DFT results

Calculations on Pm-3m MgAg(100) on R-3 MgTiO3(01-12) with r2SCAN+rVV10 (remark: this method failed a lab check: work of separation) yield a work of separation of 1.14 J/m².

Calculations on Ca2Ga3Pt4Si [P-4m2] with DFT (r2SCAN) yield a field gradient Vzz (Ca) of 1.18 ×10²¹ V/m², a field gradient's asymmetry (Ca) of 0.13, a quadrupole coupling size (Ca) of 1.17 MHz, a highest NQR line (Ca) of 0.249 MHz, a field gradient Vzz (Si) of -1.74 ×10²¹ V/m² and a field gradient's asymmetry (Si) of 0.00.

Calculations on ErO(NO3) [Aem2] with r2SCAN+rVV10 yield a formation energy of -1.90 eV per atom.

With DFT (r2SCAN), we obtain for LaPt2ScZn [I-4m2] a volume of 20.8 Å³ per atom.

With DFT (r2SCAN), we obtain for Au4Ga4Sc3 [Immm] a volume of 18.1 Å³ per atom.

With hybrid DFT (HSE06), we obtain for CuO8RhS2 [C2/m] a calculated gap of one spin of 3.00 eV.

With r2SCAN+rVV10, we obtain for Cl12La7Pt [R-3] a states at Fermi level with spin-orbit coupling of 0.29 per eV per atom and a cohesive energy with spin-orbit coupling of 4.87 eV/atom.

Calculations on KCrF3 [P4/mmm] with r2SCAN+U yield an electrons per atom (filled shells, K 3p) of 6.0, a band centre from the valence band top (filled shells, K 3p) of -14.60 eV, an electrons per atom (filled shells, Cr 3d) of 4.3, a band centre from the valence band top (filled shells, Cr 3d) of -2.03 eV, an electrons per atom (filled shells, F 2p) of 5.7 and a band centre from the valence band top (filled shells, F 2p) of -6.38 eV.

With DFT (r2SCAN), we obtain for Ge4IrPt3Y2 [P-4m2] a permittivity at 633 nm (ε1) of -4.2 and a permittivity at 633 nm (ε2) of 18.

In the lab, CaO (Fm-3m) shows an electronic permittivity of 3.27. With DFT (r2SCAN), we obtain for rock-salt burnt lime an electronic permittivity by r2SCAN of 3.52.

Calculations on Rb2U2HfTe6 [C2/m] with r2SCAN+rVV10 yield a quadrupole coupling size (Hf) of 399 MHz and a highest NQR line (Hf) of 84.6 MHz.

Calculations on the neutral point defect V_Zr in CuPd4Sn5Zr5 [Imm2] with DFT (r2SCAN) yield a change of the net moment by a vacancy of 0.00 μB.